{"compound": "CoNi5", "space_group": "C2/m", "method": "GGA-PBEsol", "cell length a [Å]": 4.240, "unit-cell edge length b [Å]": 7.339, "unit cell dimension c [Å]": 4.242, "density [g/cm^3]": 9.410, "mean NN distance [Å]": 2.440, "lattice angle β of the conventional cell [°]": 109.6}
{"compound": "AlB2-type YB2", "space_group": "P6/mmm", "measured": "a = 3.298 Å (AlB2 type)", "method": "BEEF-vdW", "cell length a [Å]": 3.294, "unit cell dimension c [Å]": 3.862}
{"compound": "Ge3AsO4F3", "space_group": "P1", "method": "GGA-PBEsol", "cell length a [Å]": 4.663, "unit-cell edge length b [Å]": 6.876, "unit cell dimension c [Å]": 7.044, "density [g/cm^3]": 3.574, "mean NN distance [Å]": 1.814}
{"compound": "TaNb2VN4", "space_group": "Pmm2", "method": "r²SCAN", "cell length a [Å]": 2.909, "unit-cell edge length b [Å]": 5.654, "unit cell dimension c [Å]": 5.020, "density [g/cm^3]": 9.526, "mean NN distance [Å]": 2.172, "distance from tantalum to the closest atom in its first coordination shell [Å]": 2.161}
{"compound": "La2Rh3ZnP4", "space_group": "P-4m2", "system": "In dopant on a Zn site, on 1 of 4 sublattice sites", "method": "r²SCAN", "cell length a [Å]": 4.230, "unit cell dimension c [Å]": 9.764, "mean dopant-site bond length (CN = 4) [Å]": 2.651, "relative change in mean atomic volume [%]": 1.218}
{"compound": "Ag2ScBO4", "space_group": "I-4", "method": "r²SCAN", "cell length a [Å]": 4.834, "unit cell dimension c [Å]": 8.287, "density [g/cm^3]": 5.755, "mean NN distance [Å]": 1.768, "distance from boron to the closest atom in its first coordination shell [Å]": 1.483, "distance from boron to the furthest atom in its first coordination sphere [Å]": 1.483}
{"compound": "InGaAl4P2As4", "space_group": "Cm", "system": "biaxially strained by +3% in the (100) plane", "method": "r²SCAN", "cell length a [Å]": 6.888, "unit-cell edge length b [Å]": 12.39, "unit cell dimension c [Å]": 7.159, "density [g/cm^3]": 3.787, "mean NN distance [Å]": 2.437, "distance from indium to the closest atom in its first coordination shell [Å]": 2.556}
{"compound": "Sc6BC", "space_group": "P2/m", "method": "r²SCAN", "cell length a [Å]": 6.073, "unit-cell edge length b [Å]": 3.252, "unit cell dimension c [Å]": 8.469, "density [g/cm^3]": 2.941, "mean NN distance [Å]": 2.534, "lattice angle β of the conventional cell [°]": 99.06}
{"compound": "WMoRu6", "space_group": "P-6m2", "method": "r²SCAN", "cell length a [Å]": 5.465, "unit cell dimension c [Å]": 4.334, "density [g/cm^3]": 13.13, "mean NN distance [Å]": 2.680}
{"compound": "V3Mn4Si", "space_group": "R-3m", "method": "GGA-PBEsol", "cell length a [Å]": 3.982, "unit cell dimension c [Å]": 19.62, "density [g/cm^3]": 7.410, "mean NN distance [Å]": 2.420, "distance from vanadium to the closest atom in its first coordination shell [Å]": 2.407, "distance from vanadium to the furthest atom in its first coordination sphere [Å]": 2.860}
{"compound": "Pb4SnSe4Te", "space_group": "Cm", "system": "Al dopant on a Pb site (site 2 of 4), on 1 of 12 sublattice sites", "method": "r²SCAN", "cell length a [Å]": 7.584, "unit-cell edge length b [Å]": 4.360, "unit cell dimension c [Å]": 17.95, "mean dopant-site bond length (CN = 6) [Å]": 2.674, "relative change in mean atomic volume [%]": -2.159}
{"compound": "BeZn3Te4", "space_group": "I-42m", "method": "r²SCAN", "cell length a [Å]": 6.001, "unit cell dimension c [Å]": 11.98, "density [g/cm^3]": 5.508, "mean NN distance [Å]": 2.534}
{"compound": "Ca3Ag2Ga", "space_group": "P4/mmm", "method": "GGA-PBEsol", "cell length a [Å]": 3.578, "unit cell dimension c [Å]": 11.21, "density [g/cm^3]": 4.692, "mean NN distance [Å]": 3.143}
{"compound": "W2CSi", "space_group": "Pmm2", "method": "r²SCAN", "cell length a [Å]": 2.836, "unit-cell edge length b [Å]": 3.006, "unit cell dimension c [Å]": 6.137, "density [g/cm^3]": 12.94, "mean NN distance [Å]": 2.282}
{"compound": "α-Sn", "space_group": "Fd-3m", "system": "P = 0.5 GPa", "measured": "Sn (Fd-3m) at ambient pressure: a = 6.49 Å (293 K, semiconducting tin); Sn (grey tin, Fd-3m) at ambient pressure: density 5.75 g/cm³ (293 K)", "method": "r²SCAN", "cell length a [Å]": 6.543, "density [g/cm^3]": 5.630, "mean NN distance [Å]": 2.833, "distance from tin to the closest atom in its first coordination shell [Å]": 2.833, "distance from tin to the furthest atom in its first coordination sphere [Å]": 2.833, "volume change [%]": -1.127}
{"compound": "KCdFBrCl", "space_group": "Pm", "system": "Pm ordered phase, 43% dissimilar pairs", "method": "r²SCAN", "cell length a [Å]": 7.461, "unit-cell edge length b [Å]": 4.048, "unit cell dimension c [Å]": 9.766, "density [g/cm^3]": 3.488, "mean NN distance [Å]": 2.457}
{"compound": "C15 HfZn2", "space_group": "Fd-3m", "measured": "a = 7.32 Å (diffraction)", "method": "vdW-DF-cx", "cell length a [Å]": 7.242}
{"compound": "magnetite (Fe3O4)", "space_group": "Fd-3m", "system": "Cl dopant on an O site, on 1 of 16 sublattice sites", "method": "r²SCAN", "cell length a [Å]": 8.547, "mean dopant-site bond length (CN = 4) [Å]": 2.455, "relative change in mean atomic volume [%]": 3.452}
{"compound": "In5GaAs2Sb4", "space_group": "C2", "system": "biaxially strained by +1.5% in the (001) plane", "method": "r²SCAN", "cell length a [Å]": 14.41, "unit-cell edge length b [Å]": 6.422, "unit cell dimension c [Å]": 8.893, "density [g/cm^3]": 5.481, "mean NN distance [Å]": 2.673, "distance from arsenic to the closest atom in its first coordination shell [Å]": 2.542}
{"compound": "GeSc2Te4", "space_group": "R3m", "system": "P substituting for Te (site 1 of 4), 6.25% P", "method": "r²SCAN+rVV10", "cell length a [Å]": 4.058, "unit cell dimension c [Å]": 42.20, "mean dopant-site bond length (CN = 3) [Å]": 2.450, "relative change in mean atomic volume [%]": -2.582}
{"compound": "BaPbNCl", "space_group": "Pmm2", "method": "r²SCAN", "cell length a [Å]": 3.801, "unit-cell edge length b [Å]": 5.680, "unit cell dimension c [Å]": 5.063, "density [g/cm^3]": 5.985, "mean NN distance [Å]": 2.614, "distance from lead to the closest atom in its first coordination shell [Å]": 2.324}
{"compound": "Sc2In3Ga3N8", "space_group": "P3m1", "method": "r²SCAN", "cell length a [Å]": 3.400, "unit cell dimension c [Å]": 21.89}
{"compound": "ZrSnPt2Se8", "space_group": "P1", "system": "biaxially strained by +1% in the (001) plane", "method": "r²SCAN+rVV10", "cell length a [Å]": 7.179, "unit-cell edge length b [Å]": 7.187, "unit cell dimension c [Å]": 13.18, "density [g/cm^3]": 6.999, "mean NN distance [Å]": 2.558, "distance from zirconium to the closest atom in its first coordination shell [Å]": 2.600}
{"compound": "PtS2", "space_group": "Fd-3m", "measured": "PtS2 (P-3m1): density 7.66 g/cm³ (298 K)", "method": "r²SCAN", "cell length a [Å]": 9.998, "density [g/cm^3]": 6.891, "mean NN distance [Å]": 2.390}
{"compound": "Pt2Co3Ni2Al7", "space_group": "P2/m", "method": "GGA-PBEsol", "cell length a [Å]": 6.501, "unit-cell edge length b [Å]": 2.940, "unit cell dimension c [Å]": 9.096, "density [g/cm^3]": 8.416, "mean NN distance [Å]": 2.481, "lattice angle β of the conventional cell [°]": 97.58}
{"compound": "ZnSiN2", "space_group": "R-3m", "system": "P = 2 GPa", "method": "GGA-PBEsol", "cell length a [Å]": 2.814, "unit cell dimension c [Å]": 14.86, "density [g/cm^3]": 5.940, "mean NN distance [Å]": 1.982, "distance from nitrogen to the closest atom in its first coordination shell [Å]": 1.912, "distance from nitrogen to the furthest atom in its first coordination sphere [Å]": 1.912}
{"compound": "RbPSe6", "space_group": "Pca2_1", "measured": "a = 11.776, b = 6.858, c = 11.46 Å (293 K, diffraction, on the paper's own axes)", "method": "GGA-PBEsol", "cell length a [Å]": 11.863, "unit-cell edge length b [Å]": 6.780, "unit cell dimension c [Å]": 11.202}
{"compound": "L12 PdAu3", "method": "vdW-DF3-opt2", "cell length a [Å]": 4.064}
{"compound": "CaAg4P2", "space_group": "P42/mnm", "method": "r²SCAN", "cell length a [Å]": 7.922, "unit cell dimension c [Å]": 4.164, "density [g/cm^3]": 6.781, "mean NN distance [Å]": 2.628, "average distance from Ag to its 9 nearest neighbors [Å]": 2.825}
{"compound": "Ca3Ag2Zn", "space_group": "C2/m", "method": "GGA-PBEsol", "cell length a [Å]": 5.115, "unit-cell edge length b [Å]": 15.39, "unit cell dimension c [Å]": 3.643}
{"compound": "ZrNi2Si2", "space_group": "I4/mmm", "system": "Sn dopant on a Ni site, on 1 of 10 sublattice sites", "method": "r²SCAN", "cell length a [Å]": 3.770, "unit cell dimension c [Å]": 9.889, "mean dopant-site bond length (CN = 4) [Å]": 2.529, "relative change in mean atomic volume [%]": 3.638}
{"compound": "Ba2SmInSe5", "space_group": "Cmc2_1", "measured": "a = 4.287, b = 18.805, c = 13.25 Å (153 K, diffraction, on the paper's own axes)", "method": "PBE+D3", "cell length a [Å]": 4.289, "unit-cell edge length b [Å]": 18.781, "unit cell dimension c [Å]": 13.233}